Simulation summary

[HSE06, of the electrons alone, at long wavelengths] LiBTe2 in I-42d: refractive index anisotropy (Δn) = 0.014, refractive index n = 2.640
[r2SCAN, of the electrons alone, at long wavelengths] Cu3YTe3 in R-3: refractive index anisotropy (Δn) = 0.205, refractive index n = 3.441
[HSEsol, of the electrons alone, at long wavelengths] wurtzite AlAs: refractive index anisotropy (Δn) = 0.056, refractive index n = 2.863; vs observed: AlAs (F-43m): refractive index 2.98 (at 870 nm)
[HSE06, of the electrons alone, at long wavelengths] Ta2SrO6 in Pnma: refractive index anisotropy (Δn) = 0.157, refractive index n = 2.045
[r2SCAN0, of the electrons alone, at long wavelengths] antifluorite Na2O: refractive index anisotropy (Δn) = 0.000, refractive index n = 1.594
[r2SCANh, of the electrons alone, at long wavelengths] Cu2SrO4 in I41/a: refractive index anisotropy (Δn) = 0.649, refractive index n = 2.580
[r2SCANh, of the electrons alone, at long wavelengths] Nd2O3 in Ia-3: refractive index anisotropy (Δn) = 0.000, refractive index n = 1.948; vs observed: refractive index 1.93 (at 589 nm, cation coordination 6, mean if anisotropic)
[r2SCANh, of the electrons alone, at long wavelengths] beta-HfB2O5: refractive index anisotropy (Δn) = 0.024, refractive index n = 1.913
[HSE06+D3, of the electrons alone, at long wavelengths] MoSe2 in P63/mmc: refractive index anisotropy (Δn) = 1.116, refractive index n = 3.647; vs observed: size of the birefringence 1.44 (layered, uniaxial, at 1550 nm, optically negative, spectroscopic ellipsometry), refractive index 4.93 (2H, at 590 nm, Kramers-Kronig reflectivity)
[r2SCANh, of the electrons alone, at long wavelengths] SrBaO2 in R-3m: refractive index anisotropy (Δn) = 0.002, refractive index n = 1.895
[HSEsol, of the electrons alone, at long wavelengths] wurtzite BeO in P63mc: refractive index anisotropy (Δn) = 0.016, refractive index n = 1.717; vs observed: size of the birefringence 0.015 (bromellite, at 589 nm), refractive index 1.73 (wurtzite, at 589 nm, 293 K)
[HSE06, of the electrons alone, at long wavelengths] Nb3LaO6 in P6322: refractive index anisotropy (Δn) = 1.051, refractive index n = 2.811